crystal & symmetry & method & bulk modulus K [GPa] & experimental value \\
\hline
Rb$_{2}$As$_{3}$ & Fmmm, #69 & r2SCAN+rVV10 & 16 & - \\
Ti$_{4}$AuC$_{2}$Sb & P$\bar{6}$m2, #187 & r²SCAN & 158 & - \\
PdSb$_{2}$O$_{6}$ & P4$_{2}$/mnm, #136 & r²SCAN & 196 & - \\
Eu$_{4}$Bi$_{3}$ & I$\bar{4}$3d, #220 & r2SCAN+rVV10 & 40 & - \\
Co$_{3}$Ni$_{2}$Pt$_{2}$ & C2/m, #12 & r²SCAN & 220 & - \\
ScZnAlO$_{4}$ & R3m, #160 & GGA-PBEsol & 185 & - \\
CuP$_{4}$O$_{11}$ (copper ultraphosphate) & P$\bar{1}$, #2 & r²SCAN & 34 & - \\
Ti2AlN & P63/mmc & BEEF-vdW & 157 & bulk modulus 169 GPa (powder, synchrotron X-ray diffraction in a diamond anvil cell to about 50 GPa) \\
CaMgAu6 & Pmm2 & r²SCAN & 103 & - \\
Sc$_{3}$MgCo & P2$_{1}$/m, #11 & r²SCAN & 54 & - \\
MgZn$_{2}$Ge$_{6}$As$_{8}$ & P4$_{3}$32, #212 & r²SCAN & 50 & - \\
La$_{2}$CuPN & P2$_{1}$/m, #11 & r²SCAN & 98 & - \\
W$_{7}$Mo & Im$\bar{3}$m, #229 & r²SCAN & 313 & - \\
TaAlRu4 & F-43m & GGA-PBEsol & 262 & - \\
Ba$_{3}$SnN & P6$_{3}$/mmc, #194 & r2SCAN+rVV10 & 26 & - \\
YRh$_{2}$Al$_{10}$ & Cmcm, #63 & r²SCAN & 121 & - \\